Computed values

r²SCAN+rVV10 gives TiO$_{2}$–HfO$_{2}$ glass (73 mol% TiO$_{2}$, 27 mol% HfO$_{2}$) (remark: a learned potential made the glass) a vibrational entropy (300 K) of 2.14 k_B per atom and a zero-point energy of 73.3 meV per atom.
r2SCAN meta-GGA predicts that Hf2 Mg1 Mo1 (P4/mmm, No. 123) has an E above hull of 51 meV per atom, a cohesive energy (E$_{coh}$) of 5.03 eV per atom, a total DOS at the Fermi energy of 0.72 per eV per atom, a bare electronic specific heat coefficient γ of 6.80 mJ/(mol K²), a density of 9.78 g/cm³ and a formation energy with SOC of -0.020 eV per atom.
r²SCAN+rVV10 gives B$_{40}$Si$_{60}$ glass (1.956 g/cm3) (remark: a learned potential made the glass) a vibrational entropy (300 K) of 2.02 k_B per atom and a zero-point energy of 75.5 meV per atom.
r²SCAN+rVV10 predicts that Au2 In1 Te3 (Cc, No. 9) has a phonon entropy S$_{ph}$(50 K) of 73.8 J/(mol K), a phonon entropy S$_{ph}$(100 K) of 146.4 J/(mol K), a phonon entropy S$_{ph}$(200 K) of 239.4 J/(mol K), a phonon entropy S$_{ph}$(298 K) of 297.0 J/(mol K), a phonon entropy S$_{ph}$(600 K) of 400.2 J/(mol K) and a phonon entropy S$_{ph}$(1000 K) of 476.4 J/(mol K).
r2SCAN meta-GGA gives Nb4MoMn5 (P4/mmm) an E above hull of 139 meV per atom, a cohesive energy (E$_{coh}$) of 4.67 eV per atom, a total DOS at the Fermi energy of 0.55 per eV per atom, a bare electronic specific heat coefficient γ of 13.0 mJ/(mol K²) and a density of 8.50 g/cm³.
PBEsol+DMFT gives Ti1 W3 (Fm-3m, No. 225) (lattice fixed to that of W$_{3}$Mo) a γ$_{el}$ of 7.956 mJ/(mol K²).
PBEsol+DMFT gives Fe4 Ga1 N2 Zn1 (P-6m2, No. 187) a γ$_{el}$ of 66.728 mJ/(mol K²).
r²SCAN+rVV10 gives AgIn3Bi (P21/m) an E above hull of 91 meV per atom, a cohesive energy (E$_{coh}$) of 2.69 eV per atom, a total DOS at the Fermi energy of 0.40 per eV per atom, a bare electronic specific heat coefficient γ of 4.75 mJ/(mol K²), a density of 8.66 g/cm³ and a formation energy with SOC of 0.038 eV per atom.
PBEsol+DMFT at 600 K with a fixed double counting gives B8 Ni8 Sr3 (P-1, No. 2) a relative DMFT spectral weight of the magnetic ions at the poorer gap edge (taken as 0 for no gap or a gap set by a wide band) of 0.00 % and an electronic heat capacity coefficient by DMFT of 17 mJ/(mol K²).
r2SCAN meta-GGA gives cesium aluminate (CsAlO2) (Fd-3m, No. 227) a heat capacity C$_{v}$ at 50 K of 24.4 J/(mol K), a heat capacity C$_{v}$ at 100 K of 42.8 J/(mol K), a heat capacity C$_{v}$ at 200 K of 64.0 J/(mol K), a heat capacity C$_{v}$ at 298 K of 76.0 J/(mol K), a heat capacity C$_{v}$ at 600 K of 91.2 J/(mol K) and a heat capacity C$_{v}$ at 1000 K of 96.4 J/(mol K).
r2SCAN meta-GGA gives Cu2 F9 Hg1 Rb3 (P-3m1, No. 164) an E above hull of 25 meV per atom, a cohesive energy (E$_{coh}$) of 3.51 eV per atom, a total DOS at the Fermi energy of 0.12 per eV per atom, a bare electronic specific heat coefficient γ of 4.3 mJ/(mol K²), a density of 5.58 g/cm³ and a formation energy with SOC of -2.283 eV per atom.
PET-OMAD-S (machine-learned potential) gives calcium molybdate (CaMoO4) (I4$_{1}$/amd, No. 141) a directionally averaged linear coefficient of thermal expansion (CTE) at room temperature of 8.946 ×10⁻⁶ K⁻¹, a macroscopic Grüneisen parameter at room temperature of 0.934, a heat capacity at constant pressure (300 K) of 115.86 J/(mol K) and an absolute entropy at 298.15 K of 136.98 J/(mol K). In the lab, CaMoO4 (I41/a) shows a Grüneisen parameter of 0.884 (293 K, Hill average from single-crystal elastic constants), a heat capacity of 114.3 J/(mol K) (298.15 K, low-temperature calorimetry) and a standard entropy of 122.6 J/(mol K) (single crystal, 298 K). In the lab, CaMoO4 (scheelite, I41/a) shows a linear thermal expansion coefficient of 15.9 10⁻⁶/K (polycrystal, 298 to 1123 K, dilatometry).